Simulation summary

Compound & Space group & Case & Functional & Volume [Å³/atom] & measured \\
\hline
yttrium gallium selenide Y$_{2}$Ga$_{2}$Se & #12 & - & PET-OMAD-S (machine-learned potential) & 21.5 & - \\
silver mercury tin sulfide Ag$_{2}$HgSnS$_{4}$ & #121 & -1% strain applied along the [001] axis & DFT-PBEsol & 23.9 & - \\
Zr$_{6}$HfAl intermetallic & #187 & - & TM & 21.9 & - \\
GeF$_{4}$ & #43 & - & vdW-DF2 & 16.5 & GeF4 (I-43m): volume 16.50 Å³/atom (diffraction) \\
Al4PAs2Sb & P-42m & +1.2% uniaxial strain along [110] & GAM & 24.8 & - \\
Pd7GaTe2 & I4/mmm & - & DFT (r2SCAN) & 17.7 & - \\
titanium vanadium oxide Ti$_{7}$V$_{17}$O$_{56}$ & #2 & - & r²SCAN+U & 15.5 & - \\
CaAu$_{3}$Zn$_{3}$ intermetallic & #176 & - & PET-OMat-S (machine-learned potential) & 18.9 & - \\
Be$_{2}$SSe & #115 & - & DFT-PBEsol & 15.6 & - \\
MgSc$_{3}$Cu$_{2}$ intermetallic & #123 & - & SCAN & 19.0 & - \\
Pb5GeCl12 & C2/m & - & r²SCAN+rVV10 & 29.4 & - \\
Be$_{2}$GeSiBi$_{4}$ & #82 & - & DFT-PBEsol & 27.2 & - \\
NaTlHfCl6 & P-31c & - & r²SCAN+rVV10 & 29.5 & - \\
Nb$_{5}$Se$_{3}$S & #8 & - & MACE-MPA-0 (machine-learned potential) & 18.5 & - \\
Ta$_{2}$WIr intermetallic & #225 & - & SevenNet-0 (machine-learned potential) & 16.8 & - \\
Cu$_{23}$Sn$_{6}$ intermetallic & #225 & - & DFT (r2SCAN) & 14.1 & - \\
Sc$_{4}$SiTe$_{3}$ & #13 & - & DFT (r2SCAN) & 24.4 & - \\
Zr$_{2}$NiZn intermetallic & #123 & - & DFT (r2SCAN) & 17.4 & - \\
TaV & P63/mmc & - & DFT (r2SCAN) & 15.8 & - \\
C3H6N10O3 & P1 & - & rVV10 & 9.3 & volume 9.53 Å³/atom (296 K, diffraction) \\
V$_{2}$MgO$_{2}$F$_{8}$ & #12 & biaxial ε$_{∥}$ = +1%, (001) plane & PET-OMAD-S+D3(BJ) (machine-learned potential) & 14.1 & - \\
Sn$_{2}$La$_{4}$Ca$_{2}$AsN & #139 & - & DFT (r2SCAN) & 30.0 & - \\
lead cadmium zinc selenide PbCd$_{2}$ZnSe$_{4}$ & #8 & - & PET-MAD-S 1.6 (machine-learned potential) & 28.8 & - \\
Hg$_{3}$MgS$_{2}$Te$_{2}$ & #160 & - & vdW-DF2 & 34.0 & - \\
Cs3RbSn4Bi4 & Cm & - & DFT (r2SCAN) & 43.4 & - \\
CoNi$_{2}$Pd intermetallic & #160 & - & DFT (r2SCAN) & 11.9 & - \\
MgAg$_{2}$SiTe$_{4}$ & #82 & - & r²SCAN+rVV10 & 30.7 & - \\
cadmium zinc oxide CdZnO$_{2}$ & #156 & - & MACE-MPA-0 (machine-learned potential) & 14.6 & - \\
sodium neodymium iridium oxide NaNd$_{2}$IrO$_{6}$ & #14 & - & DFT (r2SCAN) & 12.9 & volume 12.90 Å³/atom (diffraction) \\
ZrTiZnGa intermetallic & #119 & - & PET-OMat-S (machine-learned potential) & 17.2 & - \\
HfIn$_{2}$Br$_{2}$I$_{4}$ & #12 & - & DFT (r2SCAN) & 38.6 & - \\
tantalum gallium boride Ta$_{3}$Ga$_{2}$B$_{2}$ & #71 & - & PET-OMAD-S (machine-learned potential) & 13.0 & - \\